Computed values

compound  symmetry  system  method  remark  result  measured
C3H3F3N4  P21/c  -  r²SCAN+rVV10  -  number of electrons in occupied 2p states per F atom 5.2; occupied F 2p band center relative to the valence band maximum -6.23 eV  -
Ba2SrInC  P4/mmm  -  DFT-r2SCAN  -  formation energy 0.12 eV atom⁻¹  -
YUAsO  P4/nmm  -  DFT-r2SCAN  -  size of the spin moment per uranium atom with spin-orbit interaction included 1.95 μ_B  -
Ba2AlNbO6  Fm-3m  T = 300 K  DFT-r2SCAN  -  frequency below which phonons contribute 50% of κ_L 75 1/cm; frequency below which phonons contribute 90% of κ_L 292 1/cm  -
Ni2Sn5  P4/nmm  (001) surface  the study of adsorption in HSE06 (starting from r²SCAN's structures)  -  E_ads(H) from HSE06 0.49 eV  -
YNiZnGa2  I-4m2  -  DFT-r2SCAN  -  C11 151 GPa; C12 70.4 GPa; C13 84.1 GPa; C33 148 GPa; C44 38.5 GPa; C66 42.3 GPa  -
Mn3O4(OH)2  C2/m  -  r²SCAN+U  -  mean Bader atomic volume of manganese 7.6 Å³; mean Bader atomic volume of oxygen 12.1 Å³; mean Bader atomic volume of hydrogen 1.6 Å³  -
Y8As3PS3  R-3m  neutral H in an interstitial position, 30-atom supercell, referenced to the pure elements  PET-OMat-S (machine-learned potential)  -  defect formation enthalpy ΔH_f -0.53 eV  -
tetragonal YC2  I4/mmm  -  HISS  -  lowest optical phonon frequency at Γ (imaginary shown as negative) 337.8 1/cm  -
Li2CdSnS4  Pmn21  -  an optimally tuned hybrid with spin-orbit coupling  -  calculated electronic band gap 3.79 eV  band gap 3.26 eV (powder, diffuse reflectance)
Cd2GeSe4  I-42m  -  GLLB-SC  doubtful  m_h* (harmonic average over directions) 0.796 m_0  -
Ti2AlSn  I-4m2  -  DFT-r2SCAN  -  formation energy -0.38 eV atom⁻¹  -
Ca3Co2Ge3O12  Ia-3d  neutral missing O atom, O-rich conditions  r²SCAN+U  -  defect formation enthalpy ΔH_f 2.75 eV  -
CsRbLi2Se2  P4mm  -  optB88-vdW  -  conduction-band effective mass 0.26 m_0  -
Sr2Pd4AuBi3  P-4m2  -  r²SCAN+rVV10  -  reflection dip wavelength λ_dip 720 nm; reflectance at the local minimum of the reflection spectrum 50 %  -
Sn2WO5  P21/c  (010) surface, ending in O over Sn  r²SCAN+rVV10  -  out-of-plane displacement of outer oxygen atoms (positive away from the slab centre) 0.02 Å  -